DFT results

| Crystal | Symmetry | System | experiment | Method | Remark | Result |
|---|---|---|---|---|---|---|
| In₂CdGeN₄ | I-42m, tetragonal | at 300 kelvin | - | DFT (r2SCAN) | - | phonon frequency below which 50% of the heat is carried 61 cm^-1; phonon frequency below which 90% of the heat is carried 127 cm^-1 |
| VSnMgCl₆ | P-31c, trigonal | - | - | hybrid DFT (HSE06) | - | largest sphere-integrated V moment magnitude 2.50 Bohr magnetons |
| CrHf₅ | P4/mmm, tetragonal | - | - | DFT (PBEsol) | - | lowest ω_opt(Γ) (< 0 if imaginary) 50.54 cm^-1 |
| half-Heusler TiIrSb | F-43m | interstitial H | - | r2SCAN+rVV10, against HSE06's band edges | - | EC − ED 0.41 eV; acceptor charge transition level referenced to the VBM 1.29 eV; deepest defect energy level (above the VBM or below the CBM, whichever is closer) 0.41 eV; defect formation energy of interstitial hydrogen in the +1 charge state for EF at the top of the valence band 0.84 eV |
| Mg_Ge or Mg_Si at the interface between Si and the Si₀.₇₅Ge₀.₂₅(001) substrate | - | 1.66·10¹⁴ at./cm² | - | DFT (r2SCAN) | the alloy is an ordered stand-in | E(Si site, bulk Si₀.₇₅Ge₀.₂₅) − E(main interface site) 0.06 eV; E(Ge site, bulk Si₀.₇₅Ge₀.₂₅) − E(main interface site) 0.07 eV; substitutional impurity energy on the silicon site in the sixth atomic plane of Si₀.₇₅Ge₀.₂₅, referenced to the principal interface site -0.03 eV; relative energy (substituting for Si in atomic layer 3 of Si₀.₇₅Ge₀.₂₅, vs. main interface site) 0.00 eV; relative energy (substituting for Ge in atomic layer 3 of Si₀.₇₅Ge₀.₂₅, vs. main interface site) 0.07 eV; site energy when replacing silicon in the second atomic layer of Si₀.₇₅Ge₀.₂₅, with the main interface site taken as zero 0.03 eV |
| CsLaCdS3 | Cmcm | - | - | DFT (r2SCAN) | - | Eg (r2SCAN, no SOC) 3.11 eV |
| α-quartz SiO2 | P3221 | Al on Si's site next to interstitial Na | - | hybrid DFT (HSE06) | the host may rearrange around Al_Si–Na_i(-2); some electrons of Al_Si–Na_i(-2) may be the host's own | ε(0/2-) − Ev 7.53 eV; Ec − ε(0/2-) 0.26 eV |
| Sn₂RuLa₈ | C2/m, monoclinic | 119Sn Mössbauer spectrum | - | DFT (r2SCAN) | - | isomer shift (IS) at the Sn site relative to CaSnO₃ or SnO₂ 1.80 mm/s; nuclear quadrupole splitting of Sn 0.50 mm/s; electric field gradient Vzz at Sn -5.38 ×10²¹ V/m²; Sn quadrupolar asymmetry parameter ηQ 0.85 |
| PtNi | Pmc2₁, orthorhombic | - | Pt0.5Ni0.5 (alloy, disordered fcc, Fm-3m): band gap 0 eV (a metal, no gap) | hybrid DFT (HSE06) | - | calculated bandgap 0.00 eV |
| CrMn₃MgO₈ | C2/m, monoclinic | - | - | r2SCAN+U | - | net magnetization 0.54 Bohr magnetons per atom |
| yttrium carbonate | I2₁3, cubic | yttrium self-interstitial | - | r2SCAN with HSE06 band edges | further charges may be stable | ε(3+/+) − Ev 4.39 eV; Ec − ε(3+/+) 3.34 eV; ε(+/0) − Ev 5.64 eV; Ec − ε(+/0) 2.09 eV; ε(0/-) − Ev 5.74 eV; Ec − ε(0/-) 1.99 eV |
| FeRuRh2Ir4 | P4/mmm | - | - | DFT (r2SCAN) | - | electric field gradient Vzz at Fe -0.24 ×10²¹ V/m² |
| ordered RuSi₀.₅Ge₁.₅ | P3m1, trigonal | - | - | PBEsol+SOC | doubtful: it includes the strain energy of another functional's geometry | enthalpy of formation 0.13 eV per atom |
| barium indate | P4/mmm, tetragonal | - | Ba2In2O5 (Ima2): optical gap 2.94 eV (at an unstated temperature, by diffuse reflectance spectroscopy, on a polycrystal) | DSH | - | calculated largest spacing between adjacent energy levels near the Fermi level 2.341 eV; calculated E_gap (HOMO-LUMO) 2.341 eV |
| Bi₂TeO₆ | P2₁/c, monoclinic | at 600 kelvin | - | DFT (r2SCAN) | - | median free path ℓ of the phonons that carry heat 13 nm; κ-weighted median phonon speed 1.8 km/s; median relaxation time τ of the heat carriers 6.3 ps |
| GaTlZnSe₂Te₂ | C2, monoclinic | - | - | PET-OMat-S (machine-learned potential) | - | K0 26 GPa |
| ZrAs₂O₆F₂ | P-3m1, trigonal | - | - | rVV10 | - | calculated bandgap 3.39 eV |
| CoMgLa₂Sr | P4/mmm, tetragonal | - | - | DFT (r2SCAN) | - | unscreened Drude plasma frequency ħω_p 3.03 eV; unscreened plasma energy (minimum over polarisation directions) 2.66 eV; first (lowest) plasmon energy 10.49 eV; localised surface plasmon Q factor (−ε1/ε2) for 633 nm light 0.27; total solar absorptance of an opaque surface 41 %; light transmittance τv of a 10 nm layer 29 % |
| SnRhZrLi | F-43m, cubic | ε_biax = -0.75% in the (001) plane | - | evGW@r2SCAN | - | calculated minimum direct band gap 2.195 eV |
| Mo₂W₃Ta₂ | R-3m, rhombohedral | - | - | PET-OMat-S (machine-learned potential) | - | elastic tensor component C44 112.4 GPa; ν (Hill average) 0.321; polycrystalline longitudinal sound velocity 4.963 km/s; transverse wave speed cT in a polycrystalline solid 2.549 km/s; Debye temperature from elastic constants 333.6 K |
| MgAg₂SiTe₄ | I-4, tetragonal | - | - | hybrid DFT (HSE06) | - | atomic volume 31.4 Å³ per atom |
| ordered BaTe₀.₇₅S₀.₂₅ | P2/c, monoclinic | - | - | r2SCAN+rVV10 | - | mh* at 9° from [10−1] 0.57 m0; mh* at 9° from [101] 0.98 m0; b-axis hole effective mass 1.1 m0 |
| Na3DyTm2S6 | C2/m | - | - | r2SCAN shifted to the HSE06 gap | - | n(589 nm, E ⊥ ab) 2.21; refractive index na at 589 nm 2.35; refractive index n along [010] at λ = 589 nm 2.35 |
| Cd2TeSe | P3m1 | - | - | HSE06+SOC | - | intrinsic carrier concentration at 600 K 4.7e+15 per cm³; intrinsic carrier concentration at 900 K 1.2e+17 per cm³ |
| double perovskite calcium orthotellurate | - | calcium self-interstitial | - | r2SCAN with HSE06 band edges | further charges may be stable | ε(2+/0) − Ev 3.73 eV; Ec − ε(2+/0) 1.72 eV |
| SiTe3 | Cc | - | - | r2SCAN+rVV10 | - | enthalpy of formation -0.05 eV per atom |
| Pnma GeSe(100) on I4/mmm XeF2(110) | - | - | - | r2SCAN+rVV10 | - | work per unit area to separate the interface into two free surfaces 0.274 J/m2; minimum interfacial distance 3.33 Å; potential step due to the interface dipole -0.000540 eV |
| KEuGe2O6 | C2/c | - | - | DFT (r2SCAN) | - | minimum germanium–oxygen bond distance d_min 1.71 Å; minimum europium–oxygen bond distance d_min 2.26 Å; minimum potassium–oxygen bond distance d_min 2.75 Å |
| Cu₃Sr | Pmmn, orthorhombic | - | - | DFT (r2SCAN) | - | ρλ product along the least favorable axis 34.8 ×10⁻¹⁶ Ω m² |
| IrRhZr₄ | I422, tetragonal | - | - | DFT (r2SCAN) | - | L* (CIELAB colour) 80; redness (a*) -4; CIELAB b* (+ yellow, − blue) 5; CIELAB chroma 6 |
| LaAl2AmO6 | Imm2 | - | - | DFT (r2SCAN) | - | Am local moment 5.53 Bohr magnetons |
| Ir₆Sc₂C | Fm-3m, cubic | - | - | DFT (r2SCAN) | metallic, and in good metals electrons carry most of the heat | ratio of bulk to shear moduli (K/G) 1.84; vl 5.42 km/s; transverse sound velocity 3.04 km/s; mean sound speed 3.39 km/s; Debye temperature 417 K; minimal lattice thermal conductivity (k_min) 1.1 W/m-K |